DFT results

Calculations on La7GaBi2N2 in I4/mmm with r²SCAN+rVV10 yield an electronic density of states N(E_F) with SO coupling of 0.65 per eV per atom.
Experimentally, CdVO3 (Pnma) has a volume of 13.39 Å³/atom (diffraction). With r²SCAN+U, we obtain for CdVO3 in P-1 a volume per atom of 11.7 Å^3/atom.
With HSE06 hybrid DFT, we obtain for KCaAlF6 in Imma a calculated bandgap energy of 9.17 eV.
With r²SCAN with HSE06 band edges, we obtain for the F_O defect in YCo3O6 in C2/m (on the 8j site with fractional coordinates 0.23, 0.33, 0.69) (remark: further charges may be stable) a (+1/0) thermodynamic transition level above the valence band edge of 2.56 eV, a donor ionization energy (+1/0) of 1.61 eV, an acceptor ionization energy (0/−1) of 3.04 eV and a (0/−1) thermodynamic transition level below the conduction band edge of 1.13 eV.
Calculations on AgScCl4 in C2/m with HSE06 hybrid DFT yield a calculated direct band gap of 3.14 eV and a calculated band gap in the presence of spin-orbit coupling of 3.12 eV.
Calculations on the N_O–F_O complex in alpha-alumina in R-3c with PBE0 yield a (+3/+2) thermodynamic transition level above the valence band edge of 1.05 eV, a (+2/+1) thermodynamic transition level above the valence band edge of 1.34 eV, a (+1/0) thermodynamic transition level above the valence band edge of 2.75 eV and a (0/−2) thermodynamic transition level above the valence band edge of 8.30 eV.
Measurements on NiCr2O4 (I41/amd) find a bulk modulus of 183 GPa (powder, 300 K, synchrotron XRD in helium-loaded diamond-anvil cell). Measurements on NiCr2O4 (spinel, Fd-3m) find a density of 5.27 g/cm³. With r²SCAN+U, we obtain for nickel chromite in I4_1/amd a modulus of rigidity of 63.9 GPa, a Young's modulus E of 173 GPa, a Poisson's ratio (μ) of 0.35, a mass per unit volume of 5.21 g cm⁻³, a bulk modulus (K) of 188 GPa and a universal anisotropy of 0.73.
With r2SCAN meta-GGA, we obtain for SrRhGa4Ge2 in P4/mmm (remark: metallic, and in good metals electrons carry most of the heat) a bulk/shear modulus ratio of 3.51, a compressional wave velocity of 4.09 km s⁻¹, a transverse sound velocity of 1.86 km s⁻¹, an average acoustic velocity of 2.09 km s⁻¹, a Debye temp. of 232 K and a minimum lattice thermal conductivity of 0.60 W/(m·K).
With r2SCAN meta-GGA, we obtain for Ir2Ga in Cmc2_1 a formation energy per atom of -0.25 eV atom⁻¹.
Calculations on NpOS in P4/nmm with r2SCAN meta-GGA yield a local magnetic moment on Np of 2.70 Bohr magnetons, a local magnetic moment on O of -0.04 Bohr magnetons and a local magnetic moment on S of -0.09 Bohr magnetons.
With HSEsol, we obtain for the (110) facet of Ni5Ge in Cmme (t_film = 4.0 Å) a D(E) averaged from about 0.2 eV below to about 0.2 eV above E_F of 0.241 states/eV per atom, a near-E_F spin polarization of 23.70 % and a largest single-site spin moment (m_max) of 0.959 Bohr magnetons.
Calculations on BaSrCu2 in P-6m2 with r²SCAN+rVV10 yield an unscreened Drude plasma frequency ħω_p of 2.99 eV, a minimum unscreened ħω_p over polarizations of 2.90 eV, a negative of the ratio of the real to the imaginary part of the permittivity at 633 nm of 1.3, a solar energy absorption of an opaque layer of 38 % and a luminous transmittance T_lum for a 10 nm thin film of 52 %.